crystal; space group; system; method; remark; result; experiment
orthorhombic perovskite strontium plumbate; -; -; hybrid DFT (HSE06); -; mean atomic volume 14.5 Å^3/atom; volume = 14.54 Å³/atom (diffraction)
rhombohedral ScGe6Te2; #166; -; DFT (r2SCAN); -; total magnetic moment per atom 0.00 μB per atom; -
cubic CuZnAs; #216; -; PET-OMAD-S (machine-learned potential); -; "G_Hill 13.85 GPa; Young's modulus (Voigt–Reuss–Hill average) 39.63 GPa; elastic constant C11 104.6 GPa; elastic constant C12 90.33 GPa; elastic constant C44 21.58 GPa; Poisson's ratio (Voigt–Reuss–Hill average) 0.430"; -
tetragonal Rh6CuNiAl4; #139; -; PBEsol+DMFT; -; "max. long-lived d moment (PM state) 0.789 Bohr magnetons; maximum short-time (τ = 0) d-shell moment 1.152 Bohr magnetons"; -
orthorhombic LiBaGe2; #62; -; r2SCAN with spin–orbit coupling; The undoped crystal's own electrons and holes change the coefficient by 10 μV/K or more up to 10²¹ per cm³ at 300 K, up to 10²¹ at 600 K and up to 10²¹ at 900 K, and the second set's often at heavier doping and lower temperature too. Those values hang on the overlap, and on giving electrons and holes the same relaxation time. r2SCAN can close a real gap. HSE06 gives these bands no gap; "c-axis Seebeck coefficient αc (undoped, T = 300 K) -12 μV K⁻¹; c-axis Seebeck coefficient αc (undoped, T = 600 K) -26 μV K⁻¹; c-axis Seebeck coefficient αc (undoped, T = 900 K) -27 μV K⁻¹"; -
CaHfO3; R-3; at 300 K; DFT (r2SCAN); -; "ω at 50% κph accumulation (100 nm grains) 78 cm⁻¹; ω at 90% κph accumulation (100 nm grains) 225 cm⁻¹"; -
ThOS(001)/cubic PbTiO3(100); -; -; r2SCAN+rVV10; -; "work per unit area to separate the interface into two free surfaces 0.82 J m-2; minimum interfacial distance 2.64 Å; interfacial dipole shift -0.62 eV"; -
orthorhombic AgInSnS4; #74; -; DFT (r2SCAN); -; "rms displacement of Sn along one axis at 0 K 3.8 pm; rms displacement of Sn along one axis at 300 K 9.5 pm"; -
TlMo6Se8; R-3; -; DFT (r2SCAN); -; "ρ_calc 7.01 g/cm3; formation energy with respect to competing phases 44 meV per atom; cohesive energy (E_coh) 4.34 eV/atom; total DOS at the Fermi energy 0.59 per eV per atom"; -
Zr4FeRh3; P4/mmm; -; DFT (r2SCAN); -; "mean net atomic charge of Zr from Bader analysis 1.48 e; mean net atomic charge of Fe from Bader analysis -1.19 e; mean net atomic charge of Rh from Bader analysis -1.57 e"; -
triclinic TaSe4Cl6; #2; -; r2SCAN+rVV10; -; "zz component of the Ta electric-field-gradient tensor in its principal axis system -12.7 ×10²¹ V/m²; Ta quadrupolar asymmetry parameter ηQ 0.27; Ta NQCC (absolute value) 977 MHz; position of the highest-frequency peak in the tantalum NQR spectrum 208 MHz"; -
EuInF6; Fm-3m; -; DFT (r2SCAN); -; mean atomic volume 19.9 Å^3/atom; -
rhombohedral MgVN2; #166; -; MACE-MPA-0 (machine-learned potential); -; formation energy from the elements -1.01 eV/atom; -
C14H30O22S2Zn; P-1; -; r2SCAN+rVV10; -; "S NQCC (absolute value) 3.52 MHz; position of the highest-frequency peak in the sulfur NQR spectrum 1.87 MHz"; -
BaCuAs; P63/mmc; -; r2SCAN+rVV10; -; "plasma frequency 0.93 eV; vF,rms 3.49 ×10⁵ m/s; ρλ 211 ×10⁻¹⁶ Ω m²; lowest Drude plasma frequency 0.61 eV; max. plasma freq. 1.05 eV; resistivity scaling figure of merit ρλ for the best axis 176 ×10⁻¹⁶ Ω m²"; -
rhombohedral bismuth triiodide; -; r2SCAN+rVV10 optimized structure; G₀W₀@r2SCAN, plus r2SCAN's shift by spin-orbit coupling; -; calculated smallest direct gap 2.41 eV; smallest direct gap = 1.96 eV (single crystal, spectroscopic ellipsometry)